Calculated properties

Calculations on AlSb (uniaxially strained by -1.5% along [001]) with PBEsol+SOC yield an atomic volume of 29.2 A^3/atom. Experiment gives unstrained AlSb (F-43m) a volume of 28.86 Å³/atom (diffraction).

With r²SCAN, we obtain for hexagonal Hf<sub>7</sub>Sn<sub>3</sub>B<sub>8</sub> [P-6m2] an atomic volume of 13.8 A^3/atom.

Calculations on trigonal RuMoCSi [P3m1] with r²SCAN yield an atomic volume of 12.1 A^3/atom.

Calculations on monoclinic IrP [P2<sub>1</sub>/c] with PBEsol yield an atomic volume of 14.3 A^3/atom.

Calculations on tetragonal Na<sub>2</sub>InSn [P4/mmm] with r2SCAN+rVV10 yield an atomic volume of 25.2 A^3/atom.

With PBE, we obtain for rock-salt LaS [Fm-3m] an atomic volume of 25.5 A^3/atom. Measurements on it find a volume of 24.24 Å³/atom (diffraction).

Calculations on rhombohedral CuTaBr<sub>3</sub>Cl<sub>3</sub> [R3] with r2SCAN+D4 yield an atomic volume of 27.8 A^3/atom.

With PBE+D3(BJ), we obtain for rock-salt SrTe [Fm-3m] an atomic volume of 36.1 A^3/atom.

With r²SCAN, we obtain for tetragonal MnB [I4<sub>1</sub>/amd] an atomic volume of 8.4 A^3/atom. As measured, MnB (Pnma) has a volume of 8.59 Å³/atom (300 K, diffraction).

With r²SCAN, we obtain for Au (at 12 GPa) an atomic volume of 16.7 A^3/atom. Experiment gives Au (Fm-3m) at ambient pressure a volume of 16.96 Å³/atom (diffraction).

Calculations on NiCu3Sb2 [P-4m2] with r²SCAN yield an atomic volume of 15.7 A^3/atom.

With r²SCAN, we obtain for Re2RuB [C2/m] an atomic volume of 12.1 A^3/atom.